DFT results

Calculations on K3BSb2 (space group C2/c) with r²SCAN yield a calculated smallest direct gap of 1.548 eV.

Calculations on Ba2CdS2F2 (space group P-4m2) with r²SCAN yield an electron density of states mass of 0.42 m_e, an effective density of conduction states at 300 K of 6.7e+18 per cm³, a distance to the next conduction band of 0.86 eV, a hole mass of 1.7 m_e, a hole density of states mass of 4.8 m_e and an effective density of valence states at 300 K of 2.7e+20 per cm³.

Calculations on Sc6As2TeS3 (space group C2/m) with r²SCAN yield a nearest neighbours (Sc–S) of 2.54 Å, a nearest neighbours (Sc–As) of 2.70 Å and a nearest neighbours (Sc–Te) of 2.89 Å.

Measurements on La3Ga5SiO14 (P321) find a size of the birefringence of 0.0112 (at 589.3 nm, optically positive, prism goniometry). Measurements on La3Ga5SiO14 (langasite, P321) find a refractive index of 1.921 (single crystal, at 589 nm, greatest principal value). With r2SCAN shifted to the HSE06 gap, we obtain for La3Ga5SiO14 (space group P3) a refractive index at long wavelengths of 1.87, an electronic permittivity of 3.48, a refractive index at 589 nm of 1.89, a birefringence at long wavelengths of 0.008, a birefringence at 589 nm of 0.008 and a Abbe number of 47.

In experiments on WS2 (R3m), the optical gap is 2.07 eV (3R). With M06-2X, we obtain for rhombohedral WS2 a calculated band gap of 3.7 eV.

With r²SCAN, we obtain for Ba3Ca2 (space group Cmcm) a shear modulus of 7.2 GPa, a Young's modulus of 17.7 GPa, a Poisson ratio of 0.23, a density of 2.90 g/cm³, a hydrostatic bulk modulus of 10.7 GPa and a universal anisotropy index of 0.27.

Calculations on Nb5VW2 (space group I4/mmm) with r²SCAN yield a states at the Fermi level of 1.05 per eV per atom.

Calculations on MgBeTe2 (space group I-42d) (absolute temperature 600 K) with r2SCAN+rVV10 yield a lattice thermal conductivity of 6.7 W/(m K), an isotopically pure lattice thermal conductivity of 7.0 W/(m K), a lattice thermal conductivity in 100 nm grains of 4.1 W/(m K), a lattice thermal diffusivity of 4.6 mm²/s, an isochoric heat capacity of 1.46 MJ/(m³ K) and a heat capacity weighted anharmonic linewidth percent of frequency of 1.5.

With r²SCAN, we obtain for Ti2MnCu (space group P4/mmm) a colour CIELAB (L*) of 75, a colour CIELAB (a*) of 4, a colour CIELAB (b*) of 2 and a colour CIELAB (C*) of 4.

Calculations on Ca8PtN4 (space group F-43m) (absolute temperature 300 K) with r²SCAN yield a cubic forces at classical thermal displacements percent of harmonic of 17, a four phonon percent of heat carrying phonons scattering of 4 and a tunnelling percent of conductivity of 30.

Calculations on Nb3CAs (space group Cmcm) with r²SCAN yield a bulk modulus of 207 GPa.

Calculations on CaPtZn11 (space group C2/m) with r²SCAN yield a states at the Fermi level per eV per atom of its element (Ca 3d) of 0.70, a states at the Fermi level per eV per atom of its element (Pt 5d) of 0.22 and a states at the Fermi level per eV per atom of its element (Zn 3d) of 0.007.

With r2SCAN+rVV10, we obtain for C4H14Cl2N2S2Te (space group P-1) an elastic constant (C44) of 6.9 GPa, an elastic constant (C55) of 5.5 GPa, an elastic constant (C66) of 4.8 GPa, an elastic constant (C14) of 0.5 GPa, an elastic constant (C15) of 2.5 GPa and an elastic constant (C16) of 0.2 GPa.

Calculations on ScInBiO2 (space group I4mm) (+2.4% biaxial strain in the (001) plane, other dimensions held) with revTPSS yield a density of states within about 0.2 eV of the Fermi level of 0.224 states/eV per atom.

With PET-OMat-S (machine-learned potential), we obtain for BaAs2InS4 (space group I222) (remark: without LO-TO splitting) a top optical phonon of 270 cm-1.

Measurements on Cr2O3 (R-3c) find a shear modulus of 123.2 GPa (eskolaite, single crystal, 298 K, isotropic average), a Young's modulus of 276 GPa (probably elevated), a Poisson's ratio of 0.266 (isotropic average of measured elastic constants), a C11 of 374 GPa (eskolaite, 298 K), a C12 of 148 GPa (single crystal) and a C13 of 175 GPa (single crystal). Calculations on eskolaite (Cr2O3) with RPBE yield an isotropic shear modulus of 98.6 GPa, an isotropic Young's modulus of 253 GPa, an isotropic Poisson's ratio of 0.280, an elastic constant C11 of 297 GPa, an elastic constant C12 of 117 GPa and an elastic constant C13 of 149 GPa.

Calculations on Na4IrO5 (space group P-1) with r²SCAN yield a mean spins with what they induce (Ir) of 2.87 μB.

Calculations on the Ba2HfS4 (110) (I4/mmm)/TiO2 (110) (P42/mnm) interface with r2SCAN+rVV10 yield a work of separation of 0.849 J/m², a shortest distance across of 2.14 Å and an interface dipole of 0.101 eV.

Calculations on hole-type charge carriers in PtSeS (space group P3m1) with HSE06+SOC yield a Seebeck coefficient at 600 K (doping 1e+18 per cm³) of 423 μV/K, a Seebeck coefficient at 600 K (doping 1e+19 per cm³) of 373 μV/K, a Seebeck coefficient at 600 K (doping 1e+20 per cm³) of 194 μV/K and a Seebeck coefficient at 600 K (doping 1e+21 per cm³) of 68 μV/K.

Calculations on TmYO2(OH)2 (space group Pm) with r²SCAN (remark: 4f levels left out) yield a calculated least direct gap of 4.80 eV.

With r²SCAN, we obtain for TiTaMnFe (space group F-43m) a bulk modulus of 230 GPa.

With r²SCAN, we obtain for Ba5AgAu2 (space group I4/mcm) a states at the Fermi level of 0.77 per eV per atom.

With r²SCAN, we obtain for Pt2NiAl3 (space group P-4m2) (P = 12 GPa) a volume of 15 Å³/atom.

With r²SCAN, we obtain for BaAu2Ge (space group I-4m2) a shear modulus of 16.5 GPa, a Young's modulus of 45.3 GPa, a Poisson ratio of 0.37, a density of 9.35 g/cm³, a hydrostatic bulk modulus of 59.5 GPa and a universal anisotropy index of 2.4.